First-principles data

AgAuS in Fd-3m by r²SCAN+rVV10 → formation energy -0.01 eV/atom
Cs2Tl3I7 in P4/mmm by r²SCAN+rVV10 → formation energy -0.94 eV/atom
orthorhombic SiS₂ by r²SCAN+D3(BJ) (remark: doubtful: it includes the strain energy of another functional's geometry) → formation energy -0.81 eV/atom [experiment: formation enthalpy -0.88 eV/atom (298 K, thermochemical tables)]
NaSbS2 in Pm by r²SCAN → formation energy -0.78 eV/atom